DFT results

TiCo2Al5 (P2/m, #10) by rMS-RPBEl -> average volume per atom 14 Å3/atom
K6O2IBr (P4/mmm) by r2SCAN+rVV10 -> average volume per atom 28 Å3/atom
AgGaTe2 (I-42d) by r2SCAN+rVV10 -> average volume per atom 30 Å3/atom; vs lab value: volume = 29.51 Å³/atom (diffraction)
InHf3N5 (Cmcm, #63) by DFT (r2SCAN) -> average volume per atom 12 Å3/atom
CaH4Se2Br2 (C2/m, #12) by MACE-MPA-0+D3(BJ) (machine-learned potential) -> average volume per atom 22 Å3/atom
reidite (ZrSiO4) (I41/a), at 5 GPa by LAK -> average volume per atom 10 Å3/atom; vs lab value: ZrSiO4 (I41/a) at ambient pressure: volume = 9.81 Å³/atom (diffraction)
Y3W3Mo2O20 (C2/c) by r2SCAN+U -> average volume per atom 14 Å3/atom
CsBaBr3 (R-3c, #167) by PET-OMAD-S (machine-learned potential) -> average volume per atom 45 Å3/atom
FrInO2 (I-42d, #122), uniaxially strained by +2% along [100] by PET-MAD-S 1.6 (machine-learned potential) -> average volume per atom 22 Å3/atom
Mg2CdTe3 (Cc, #9) by r2SCAN+D3(BJ)-ATM -> average volume per atom 34 Å3/atom
RaBi2O6 (P-31m) by DFT (PBEsol) -> average volume per atom 18 Å3/atom
ordered PbS0.75Te0.25 (C2/m, #12), uniaxially strained by +1.5% along [100] by hybrid DFT (HSE06) -> average volume per atom 29 Å3/atom
K4Au2IBr (P2/m, #10) by r2SCAN+rVV10 -> average volume per atom 37 Å3/atom
ScZr2Rh2 (Cmcm, #63) by DFT (r2SCAN) -> average volume per atom 18 Å3/atom
CoIr3 (Pm-3m, #221), biaxially strained by +2.4% in the (001) plane by SCAN+rVV10 -> average volume per atom 13 Å3/atom
CuGa3As2Se2 (P-4m2), at 3 GPa by OFR2 -> average volume per atom 21 Å3/atom
NaLiInF5 (C2/c, #15) by DFT (r2SCAN) -> average volume per atom 14 Å3/atom
U2Pt2Sn (P4/mbm, #127) by DFT (PBEsol) -> average volume per atom 21 Å3/atom
Zr4SiTe5 (C2/m, #12) by r2SCAN+rVV10 -> average volume per atom 27 Å3/atom
SrCaSn2Te4 (P2/m, #10) by r2SCAN+rVV10 -> average volume per atom 34 Å3/atom
Sr2Pd3Bi4 (I4/mmm, #139) by r2SCAN+rVV10 -> average volume per atom 26 Å3/atom
Cs2InV2F7 (I4/mmm, #139) by r2SCAN+U -> average volume per atom 17 Å3/atom
Co3CuInSn (P3m1, #156) by vdW-DF-cx -> average volume per atom 14 Å3/atom
Zr2Pt2Zn3 (C2/m, #12) by DFT (r2SCAN) -> average volume per atom 17 Å3/atom